Calculated properties

* NaZn3F7 (C2/c): HSE06 calculated electronic band gap 5.31 eV
* tetragonal ordered GaSb₀.₅As₀.₅ (I4̄2d, #122): GW (G₀W₀@r2SCAN) calculated electronic band gap 1.08 eV; vs experiment: GaSb0.5As0.5 (alloy, F-43m): band gap = 0.81 eV
* ScPdAs (F-43m), on the lattice of ScPdSb: vdW-DF-cx calculated electronic band gap 0.00 eV
* rhombohedral ordered CdSe₀.₈Te₀.₂ (R3m, #160), +1% biaxial strain in the (11-20) plane: r2SCAN calculated electronic band gap 0.35 eV; vs experiment: CdSe0.8Te0.2 (alloy, P63mc): band gap = 1.56 eV (film, optical absorption)
* Zn2AlAsO6 (R3): r2SCAN+rVV10 calculated electronic band gap 3.30 eV
* monoclinic AgCeKSe₃ (P2₁/m, #11): HSE06 calculated electronic band gap 1.08 eV
* orthorhombic Ga₂HfPd (Cmcm, #63): r2SCAN calculated electronic band gap 0.00 eV
* monoclinic AuCl₄K₅(010) (C2/m, #12), 6.7 Å film: r2SCAN+rVV10 calculated electronic band gap 3.62 eV
* rock-salt CaO (Fm-3m), -1.2% uniaxial strain along [110]: r2SCAN calculated electronic band gap 4.16 eV; vs experiment: unstrained CaO (Fm-3m): band gap = 7.0 eV
* Sr3Al2O6 (I4/mmm), +2.4% biaxial strain in the (100) plane: HSE06 calculated electronic band gap 3.46 eV; vs experiment: unstrained Sr3Al2O6 (Pa-3): band gap = 6.3 eV
* orthorhombic CsFeO₂: r2SCAN+U calculated electronic band gap 3.70 eV
* trigonal BiCsHIn (P3m1, #156), +1% biaxial strain in the (0001) plane: HSE06 (remark: doubtful) calculated electronic band gap 0.43 eV